U2AsN2 (P-3m1): theory against experiment

Lattice constant a. Calculations give 3.776 Å with PBEsol. Measurements give 3.83 Å (Ce2O2S type, neutron diffraction) and 3.833 Å (X-ray diffraction).

Lattice constant c. Calculations give 6.643 Å with PBEsol. Experiment gives 6.739 Å (Ce2O2S type, neutron diffraction).